Pd8Zn2Se (Immm) / DFT (r2SCAN) / mean interband ε″ (800–2500 nm): 39
Ba₂Pt (No. 164) / r²SCAN+rVV10 / ΔE_f: -0.67 eV/atom
Zr2TiAuO (P4/mmm) / DFT (r2SCAN) / number of 4d electrons per zirconium atom in filled states: 3.0 / zirconium 4d band centre (filled states only, Fermi level at zero): -2.38 eV / number of 3d electrons per titanium atom in filled states: 2.8 / titanium 3d band centre (filled states only, Fermi level at zero): -1.68 eV / number of 5d electrons per gold atom in filled states: 9.5 / gold 5d band centre (filled states only, Fermi level at zero): -5.22 eV
Sr₈Ti₅Re₃O₂₄ (No. 2) / r²SCAN+U / ΔE_f: -3.07 eV/atom
cubic BaO(100) with a rhombohedral Ba₃P₂O₈(0001) overlayer / r²SCAN+rVV10 with HSE06 band edges / hole barrier from the film into the substrate: -1.62 eV / electron barrier from the substrate into the film: 2.21 eV
U3Si (C2/m) / DFT (r2SCAN) / bulk modulus B_0: 127 GPa; vs measured: U3Si (I4/mcm): bulk modulus 101.8 GPa
Ti₄CrGe₃ (No. 140) / DFT (r2SCAN) / computed E_gap: 0.00 eV
CsHgCoH₆ (No. 149), P = 3 GPa / PBEsol+DMFT / largest screened d-shell local moment in the paramagnetic phase: 0.034 Bohr magnetons / maximum short-time (τ = 0) d-shell moment: 1.192 Bohr magnetons
Ta₂NbIr (No. 131) / DFT (r2SCAN) / cell volume per atom: 17.0 A^3/atom
SNF (P-421c) / r²SCANh / computed E_gap: 4.58 eV
Zn₄Se₃S (No. 215), substitutional fluorine impurity at the sulfur site / r²SCAN with HSE06 band edges / E(-1/+1) - E_VBM: 2.10 eV / E_CBM - E(-1/+1): 0.49 eV
TlFe₂S₂ (No. 63), (150) surface plane, outermost layer S, subsurface TlFe₂ / DFT (r2SCAN) / sphere-integrated magnetisation of the outermost iron atoms: 3.07 Bohr magnetons
Sr₃BiAlO₆ (No. 14), (010) surface plane, outermost layer O, subsurface SrBi, from the bulk band edges / hybrid DFT (HSE06) / surface EA: 0.67 eV
Ruddlesden–Popper Ba₃Zr₂O₇ / DFT (r2SCAN) / modulus of elasticity in shear: 70.5 GPa / Young's modulus (Y): 179 GPa / Poisson's coefficient ν: 0.27 / crystal density: 6.08 g/cm3 / bulk modulus: 130 GPa / universal anisotropy index A^U: 0.25
Pd₂AuBi₂ (No. 127) / DFT (r2SCAN) / width of the energy range where the principal components of Re ε differ in sign: 0.00 eV / mean interband ε″ (800–2500 nm): 51
TiMn₂ Laves phase, (0001) surface plane, outermost layer half a plane of Mn, subsurface Ti / DFT (r2SCAN) / shift of the outer Mn atoms toward the vacuum, relative to the slab midplane: 0.05 Å
Ba₂InCrTe₅ (No. 36) / r²SCAN+rVV10 / valence-band separation E_v1 − E_v2 within the VBM spin channel: 0.07 eV
Na₃(CO₃)F (No. 167) / DFT (r2SCAN) / electron mass m* in the basal (ab) plane: 0.61 m_e / conduction-band effective mass along c: 0.58 m_e
Cu₂P (No. 225), (110) surface plane / r²SCAN+rVV10 / vacuum work function: 4.71 eV
NiTeSe (No. 31) / DFT-PBEsol (remark: without LO-TO splitting) / highest optical phonon frequency at Γ: 210 cm⁻¹
Hf₂RhAu₃ (No. 99), -1% axial strain in the [110] direction / DFT-PBEsol / cell volume per atom: 17.3 A^3/atom
Rb₃AlO₃ (No. 12) / DFT (r2SCAN) / bulk modulus B_0: 42 GPa
Be2SeS (I-42d), S on Se's site, in the growth that favours it most / r²SCAN with HSE06 band edges / defect formation energy at the valence band maximum (q = 0): 0.03 eV
K₂CuP₄O₁₂ (No. 9) / r²SCAN shifted to the HSE06 gap / n(0): 1.54 / ε_∞: 2.37 / index of refraction at 589 nm: 1.55 / Δn(λ → ∞): 0.038 / birefringence at 589 nm: 0.042 / Abbe number: 79